Compound & Symmetry & Case & expt. & Functional & Result \\
\hline
Co3FeS4 & P-43m & - & - & r2SCAN & ε2 at 0.5 eV excluding the intraband (Drude) term 3.4; ε2 at 0.75 eV excluding the intraband (Drude) term 4.9; ε2 at 1 eV excluding the intraband (Drude) term 8.9; ε2 at 1.25 eV excluding the intraband (Drude) term 5.1; ε2 at 1.5 eV excluding the intraband (Drude) term 9.6; ε2 at 2 eV excluding the intraband (Drude) term 12 \\
Ga2CrO5 & P-1 & - & - & r2SCAN+U & ρ 5.30 g/cc; energy relative to competing phases 76 meV/atom \\
ScV2Ga4 & I4/mmm & - & - & r2SCAN & one-dimensional rms displacement of Sc atoms at 298 K 0.085 Å; one-dimensional rms displacement of V atoms at 298 K 0.064 Å; one-dimensional rms displacement of Ga atoms at 298 K 0.078 Å \\
CrTi6O12 & P-1 & - & - & r2SCAN+U & gravimetric heat capacity at constant volume (298 K) 0.656 J/(g K) \\
(11-20) Ta3Cu2Al3 surface & P3m1 & 6.5-Å-thick slab & - & PBEsol & workfunction 4.4 eV \\
YAgTeSe & P21 & - & - & r2SCAN and r2SCAN+rVV10 & static dielectric constant κ 18 \\
AuScO2 & R-3m & temperature: 300 & - & r2SCAN & κL along c at room temperature (r2SCAN-BTE) 21.66 W/(m·K) \\
Fe3Ni & P2/m & - & - & r2SCAN & magnetization M 2.3 μB/atom \\
RbNaHgCl4 & P21/m & - & - & r2SCAN+rVV10 & mean atoms-in-molecules (AIM) basin volume for Rb 27.9 Å³; mean atoms-in-molecules (AIM) basin volume for Na 9.7 Å³; mean atoms-in-molecules (AIM) basin volume for Hg 24.8 Å³; mean atoms-in-molecules (AIM) basin volume for Cl 34.2 Å³ \\
TiO2(B) & - & at T = 600 K & - & r2SCAN & percentage ratio of third-order to harmonic forces under classical thermal sampling 21; four-phonon scattering as a percentage of all scattering of heat-carrying phonons 13; percentage of lattice thermal conductivity from wave-like tunnelling 25 \\
ordered RuGa0.25Al0.75 & Pmmm & - & - & r2SCAN & mean atoms-in-molecules (AIM) basin volume for Ru 20.2 Å³; mean atoms-in-molecules (AIM) basin volume for Ga 10.9 Å³; mean atoms-in-molecules (AIM) basin volume for Al 5.0 Å³ \\
KLuW2O8 & C2/c & - & volume = 12.85 Å³/atom (293 K, diffraction) & r2SCAN0 & atomic volume 13 Å³/atom \\